crystal, space group, system, experimental value, functional, volume [Å³/atom]
hexagonal AlRbSi, "P-6m2, no. 187", -, -, PET-OMAD-S (machine-learned potential), 30
CaPdTe, P-6m2, -, -, DFT (r2SCAN), 25
monoclinic Ni2Si3O12C2, "C2/m, no. 12", -, -, r²SCAN+U, 10
monoclinic MnCr6V2, "C2/m, no. 12", -, -, DFT (r2SCAN), 13
triclinic Ga12PoS11, "P1, no. 1", -, -, HSE06+D3, 22
Bi2HgNpO8, Cmmm, -, -, DFT (r2SCAN), 15
Ra3Sb2S8, P-3m1, -, -, r²SCAN+rVV10, 30
monoclinic DyPrRb2Te4, "P2/m, no. 10", -, -, r²SCAN+rVV10, 38
hexagonal Fe3LaGe2, "P6_3/mmc, no. 194", ferromagnetic configuration, -, vdW-DF2, 18
triclinic C2INO, "P-1, no. 2", at 2 GPa, -, rVV10, 18
tetragonal lead(IV) sulfide (PbS2), "I4/mcm, no. 140", -, -, PET-OMAD-S (machine-learned potential), 23
GeBi2SeTe3, R3m, +1.2% biaxial strain in the (11-20) plane, -, GFN1-xTB (tight binding), 28
alpha-BiB3O6, C2, -, volume 11.13 Å³/atom (diffraction), DFT (r2SCAN), 11
hexagonal InCuTi4C2, "P-6m2, no. 187", -, -, DFT (r2SCAN), 14
tetragonal IrSi4O10, "P4/ncc, no. 130", -, -, BEEF-vdW, 15
monoclinic Ni3Ag4Sb2O10, "C2/m, no. 12", -, -, r²SCAN+U, 13